## CrB-type CaSi
PBEsol results
frequency of the lowest Γ-point optical mode (negative values denote imaginary frequencies): 150.9 cm⁻¹
e-ph coupling constant: 0.257
electron mean free path (EMFP) at 300 K: 8.545 nm

## GaAuY (P6₃/mmc, #194)
PBEsol results
frequency of the lowest Γ-point optical mode (negative values denote imaginary frequencies): 33.17 cm⁻¹

## ZnSr₂N₂ (I4/mmm, #139)
PBEsol results
frequency of the lowest Γ-point optical mode (negative values denote imaginary frequencies): 110.2 cm⁻¹
directionally averaged lattice thermal conductivity κL at 300 K: 6.433 W/m-K
lattice contribution to the thermal conductivity normal to the c axis at 300 K: 5.826 W/m-K
lattice thermal conductivity parallel to c (300 K): 7.646 W/m-K
lattice thermal conductivity (κxx + κyy + κzz)/3 at 300 K with one isotope per element: 6.584 W/m-K

## GaScN₂ (P3m1, #156), at 5 GPa
PBEsol results
frequency of the lowest Γ-point optical mode (negative values denote imaginary frequencies): 146.5 cm⁻¹
directionally averaged lattice thermal conductivity κL at 300 K: 47.09 W/m-K
lattice contribution to the thermal conductivity normal to the c axis at 300 K: 52.26 W/m-K
lattice thermal conductivity parallel to c (300 K): 36.76 W/m-K
lattice thermal conductivity (κxx + κyy + κzz)/3 at 300 K with one isotope per element: 48.44 W/m-K

## MgHfSi (P63/mmc)
MACE-MPA-0 (machine-learned potential) results
frequency of the lowest Γ-point optical mode (negative values denote imaginary frequencies): 94.42 cm⁻¹

## Al₄CuRh (I422, #97)
SevenNet-l3i5 (machine-learned potential) results
frequency of the lowest Γ-point optical mode (negative values denote imaginary frequencies): 115.7 cm⁻¹

## Bi₂O₂Se (I4/mmm, #139), +0.75% equibiaxial strain in (001)
PBEsol results
frequency of the lowest Γ-point optical mode (negative values denote imaginary frequencies): 43.81 cm⁻¹
directionally averaged lattice thermal conductivity κL at 300 K: 2.070 W/m-K
lattice contribution to the thermal conductivity normal to the c axis at 300 K: 2.494 W/m-K
lattice thermal conductivity parallel to c (300 K): 1.221 W/m-K
lattice thermal conductivity (κxx + κyy + κzz)/3 at 300 K with one isotope per element: 2.079 W/m-K
measured: unstrained Bi2O2Se (I4/mmm): thermal conductivity 1 W/(m K) (polycrystal, 295 K, measured total); unstrained Bi2O2Se (I4/mmm): thermal conductivity 1.74 W/(m K) (single crystal, in the basal plane, 300 K, frequency-domain thermoreflectance), thermal conductivity 0.92 W/(m K) (single crystal, along c, 300 K, frequency-domain thermoreflectance)

## theta-TaN (P-6m2)
PET-OMat-S (machine-learned potential) results
frequency of the lowest Γ-point optical mode (negative values denote imaginary frequencies): 502.5 cm⁻¹

## AlNiCoNb (P4mm, #99)
PBE results
frequency of the lowest Γ-point optical mode (negative values denote imaginary frequencies): 155.2 cm⁻¹

## Sn₂SrSi₂ (P3̄m1, #164)
r2SCAN results
frequency of the lowest Γ-point optical mode (negative values denote imaginary frequencies): 86.69 cm⁻¹
phonon contribution to the basal-plane electrical resistivity at 300 K: 20.02 micro-ohm cm
300 K lattice-scattering resistivity along c: 114.7 micro-ohm cm
e-ph coupling constant: 0.365

## delafossite AlCuO₂ (R3̄m, #166), at 16 GPa
PBEsol results
frequency of the lowest Γ-point optical mode (negative values denote imaginary frequencies): 140.5 cm⁻¹
average electronic part of the relative permittivity: 5.870
directionally averaged lattice thermal conductivity κL at 300 K: 94.39 W/m-K
lattice contribution to the thermal conductivity normal to the c axis at 300 K: 92.88 W/m-K
lattice thermal conductivity (κxx + κyy + κzz)/3 at 300 K with one isotope per element: 96.24 W/m-K
long-wavelength index of refraction (isotropic average): 2.423
measured: AlCuO2 (R-3m) at ambient pressure: electronic permittivity 5.1 (single crystal, in the basal plane, fit to refractive-index dispersion from interference fringes); AlCuO2 (delafossite, R-3m) at ambient pressure: thermal conductivity 3.5 W/(m K) (298 K), thermal conductivity 3.5 W/(m K) (298 K, bulk material)

## zinc-blende InP (F-43m), -1.5% uniaxial strain along [001]
PBEsol results
frequency of the lowest Γ-point optical mode (negative values denote imaginary frequencies): 295.2 cm⁻¹
directionally averaged lattice thermal conductivity κL at 300 K: 62.69 W/m-K
lattice contribution to the thermal conductivity normal to the c axis at 300 K: 63.06 W/m-K
lattice thermal conductivity parallel to c (300 K): 61.95 W/m-K
lattice thermal conductivity (κxx + κyy + κzz)/3 at 300 K with one isotope per element: 63.34 W/m-K
measured: unstrained InP (F-43m): thermal conductivity 68 W/(m K) (300 K, handbook value), thermal conductivity 66.9 W/(m K) (298 K)

## hcp Ag, +0.5% equibiaxial strain in (0001)
PET-MAD-S 1.6 (machine-learned potential) results
frequency of the lowest Γ-point optical mode (negative values denote imaginary frequencies): 67.57 cm⁻¹

## rock salt SrSe (Fm3̄m, #225), -1.2% equibiaxial strain in (001)
PBEsol results
frequency of the lowest Γ-point optical mode (negative values denote imaginary frequencies): 131.7 cm⁻¹
directionally averaged lattice thermal conductivity κL at 300 K: 17.02 W/m-K
lattice contribution to the thermal conductivity normal to the c axis at 300 K: 18.31 W/m-K
lattice thermal conductivity parallel to c (300 K): 14.46 W/m-K
lattice thermal conductivity (κxx + κyy + κzz)/3 at 300 K with one isotope per element: 18.16 W/m-K

## AlRuTi (I4mm, #107)
r2SCAN results
frequency of the lowest Γ-point optical mode (negative values denote imaginary frequencies): 223.3 cm⁻¹

## TaZrN₂ (P6̄m2, #187)
PET-OMat-S (machine-learned potential) results
frequency of the lowest Γ-point optical mode (negative values denote imaginary frequencies): 142.9 cm⁻¹